First-principles data

| Crystal | Symmetry | System | Functional | Average volume per atom [Å^3/atom] | experiment |
|---|---|---|---|---|---|
| 2H-carborundum | - | +4.5% biaxial strain parallel to (101̄0) | DFT-PBEsol | 11.1 | unstrained SiC (P63mc): volume 10.34 Å³/atom (diffraction) |
| CuCo₂Se₂ | No. 139 | - | DFT-r2SCAN | 21.2 | - |
| Cs₄PtAu₃ | No. 12 | - | r2SCAN+rVV10 | 37.5 | - |
| TcIrSn₄ | No. 123 | - | DFT-PBE | 22.4 | - |
| cubic boron monoarsenide | - | +1.2% biaxial strain parallel to (001) | PBE+D3 | 14.0 | unstrained BAs (F-43m): volume 13.63 Å³/atom (diffraction) |
| elemental gallium-I | - | P = 10 GPa | MACE-MPA-0 (machine-learned potential) | 17.7 | Ga (Cmce) at ambient pressure: volume 19.59 Å³/atom (diffraction) |
| ordered Ge₀.₅Si₀.₅C | No. 160 | +0.8% biaxial strain parallel to (0001) | SCAN | 11.8 | - |
| monoclinic copper difluoride | - | - | DFT-PBEsol | 11.5 | volume 11.45 Å³/atom (diffraction) |
| LiNbO2 | P63/mmc | +1.5% biaxial strain in the (0001) plane | PET-MAD-S 1.6 (machine-learned potential) | 9.8 | unstrained LiNbO2 (P63/mmc): volume 9.66 Å³/atom (diffraction) |
| ordered Sn₀.₅Ge₀.₅Se₂ | No. 82 | - | PET-OMAD-S (machine-learned potential) | 28.1 | - |
| GeOsS | No. 31 | - | DFT-r2SCAN | 16.0 | - |
| Cu3Au-type PtCu₃ | - | P = 12 GPa | PET-OMAD-S (machine-learned potential) | 11.6 | - |
| HfNbTiN₃ | No. 107 | - | PET-OMat-S (machine-learned potential) | 10.9 | - |
| rock-salt ZrC | Fm-3m | - | DFT-r2SCAN | 13.1 | volume 12.98 Å³/atom (298 K, diffraction) |
| WTeO5 | P21 | - | DFT-r2SCAN | 15.4 | - |
| Nb3Mo | Fm-3m | - | PET-OMAD-S (machine-learned potential) | 16.9 | - |